DFT results

compound  symmetry  system  theory  remark  result  experimental value
Hf2As  P-62m  (10-10) surface, 6.2 Å film  PBEsol  -  density of states within about 0.2 eV of the Fermi energy 0.880 states/eV per atom  -
CoPdP  P4/nmm, #129  (100) surface plane, d_slab = 5.3 Å  HSE06  doubtful: it includes the strain energy of another functional's geometry  surface energy per unit area 1.86 J/m^2  -
CsAsS  C2/m, #12  -  r2SCAN+rVV10  -  energy separation ΔE to the next valence band 0.02 eV  -
cubic Rb2KInF6  -  conduction-band electrons  HSE06+SOC  -  S at carrier concentration 1e+18 cm⁻³ and T = 900 K -558 uV/K; S at carrier concentration 1e+19 cm⁻³ and T = 900 K -360 uV/K; S at carrier concentration 1e+20 cm⁻³ and T = 900 K -175 uV/K  -
Ru2Ir2Co  R3m, #160  (11-20) surface plane, d_slab = 8.0 Å  PBEsol  -  electron work function 4.65 eV  -
hexagonal MnPtGa  P6_3/mmc, #194  -  vdW-DF2  in its own antiferromagnetic order  net magnetic moment μ 0.00 μB/atom  saturation moment per atom = 1.05 μB (Ni2In type, powder, magnetometry)
Mg6Ag10Ga  P-31m, #162  -  r²SCAN  -  Ag 4d partial density of states at the Fermi level per eV per Ag atom 0.037; Ga 4s partial density of states at the Fermi level per eV per Ga atom 0.067; Ga 4p partial density of states at the Fermi level per eV per Ga atom 0.83  -
KTaS4  C2/c  -  r2SCAN+rVV10  -  S–S nearest-neighbor distance 2.08 angstrom; shortest Ta–S distance 2.41 angstrom; shortest K–S distance 3.17 angstrom  -